{"formula": "Y₂CrVO₈", "sg": "F222, #22", "xc": "r2SCAN+U", "computed energy gap [eV]": 0.45}
{"formula": "CoCuZnAl", "sg": "Cmm2, #35", "xc": "r2SCAN", "magnetic moment [μB per atom]": 0.19}
{"formula": "SrFeGe", "sg": "P4/nmm, #129", "xc": "r2SCAN", "number of electrons in occupied 3d states per Fe atom": 6.7, "normalized first moment of the occupied Fe 3d projected density of states about EF [eV]": -2.61, "number of electrons in occupied 4s states per Ge atom": 1.6, "normalized first moment of the occupied Ge 4s projected density of states about EF [eV]": -8.45, "number of electrons in occupied 4p states per Ge atom": 3.9, "normalized first moment of the occupied Ge 4p projected density of states about EF [eV]": -2.19}
{"formula": "Nb₂(PO₄)₃", "sg": "C2/c, #15", "xc": "r2SCAN", "current spin polarization [%]": 100}
{"formula": "MnCoGe", "sg": "I4mm, #107", "lab value": "MnCoGe (hexagonal Ni2In-type, P63/mmc): ordered moment = 2.4 μB (for Mn, NMR)", "xc": "PBEsol+SOC", "electronic DOS in a window of about ±0.2 eV centered on the Fermi energy [states/eV per atom]": 0.754, "largest on-site spin moment [Bohr magnetons]": 2.145, "largest single-atom μ_orb (magnitude) [Bohr magnetons]": 0.026}
{"formula": "BiMnO₄", "sg": "P2/c, #13", "xc": "r2SCAN+U shifted to the HSE06 gap", "computed onset–gap separation (E_onset − E_gap) [eV]": 0.09, "direct absorption onset at α = 10 μm⁻¹ [eV]": 1.79, "α at 589 nm (direct transitions only) [per μm]": 17, "maximum theoretical PV efficiency for a 0.5-micrometer-thick absorber (direct absorption only) [%]": 28.8}
{"formula": "RhIr₂Pt", "sg": "R3m, #160", "xc": "r2SCAN", "reflectance at 450 nm [%]": 76, "reflectance at 550 nm [%]": 78, "reflectance at 633 nm [%]": 79, "reflectance at 650 nm [%]": 79}
{"formula": "NaAu₂Tl", "sg": "Cmcm, #63", "xc": "r2SCAN", "ΔEf [eV/atom]": -0.19}
{"formula": "Ca2Ni", "sg": "Pnma", "xc": "r2SCAN+rVV10", "dNN(Ni–Ni) [Å]": 2.32, "minimum Ca–Ni interatomic distance [Å]": 2.85}
{"formula": "La₅LuSi₁₂N₂₂", "sg": "P4nc, #104", "xc": "PBEsol ΔSCF, scaled to measurement", "predicted lowest Ce³⁺ 4f → 5d excitation energy [eV]": 2.68}
{"formula": "ThNI", "sg": "P4/nmm", "case": "holes", "xc": "r2SCAN + SOC", "thermopower at 300 K for a doping level of 1e+18 cm⁻³ [μV K⁻¹]": 431, "thermopower at 300 K for a doping level of 1e+19 cm⁻³ [μV K⁻¹]": 240, "thermopower at 300 K for a doping level of 1e+20 cm⁻³ [μV K⁻¹]": 98, "thermopower at 300 K for a doping level of 1e+21 cm⁻³ [μV K⁻¹]": 103}
{"formula": "Zr₂NiCu", "sg": "Pm, #6", "xc": "r2SCAN", "saturation magnetisation μ_0M_s [T]": 0.049, "spin polarization at the Fermi level [%]": 13}